Calculated properties

Pu$_{3}$NpRb$_{3}$S$_{8}$ (R$\bar{3}$m) by r²SCAN+rVV10 → calculated minimum direct band gap 0.48 eV
Au2O3 (Fdd2) by r²SCAN → formation energy -0.14 eV/atom [measured: formation enthalpy = -13 kJ/mol (by differential scanning calorimetry)]
CuTa$_{2}$P$_{6}$O$_{21}$ (P2$_{1}$/c) by r²SCAN+U → 2p orbital population per O atom (occupied states) 5.0, centroid of the occupied O 2p PDOS (E$_{VBM}$ = 0) -3.83 eV
RbGe$_{3}$TaO$_{9}$ (P$\bar{6}$c2) by r²SCAN (remark: signs depend on the cell's orientation) → piezoelectric constant d22 -0.2 pC/N
VMn2 (I4/mmm) by r²SCAN → site magnetic moment (max.) 3.41 μ_B, saturation magnetic polarisation J$_{s}$ 0.00 T, unsigned degree of spin polarisation at E$_{F}$ 0.00 %
In$_{2}$FeLa$_{8}$ (C2/m) by r²SCAN → calculated E$_{g}$ 0.00 eV
wolframite-type NiMoO4 (P2/c) by PBEsol+U → vibrational frequency with the highest IR intensity 553 1/cm, band strength A of the most intense IR absorption 1784 km/mol, sum of IR intensities 6978 km/mol, maximum polar LO phonon wavenumber 873 1/cm
MgCeKBr$_{6}$ (P$\bar{3}$1c) by r²SCAN+U → saturation magnetic polarisation J$_{s}$ 0.036 T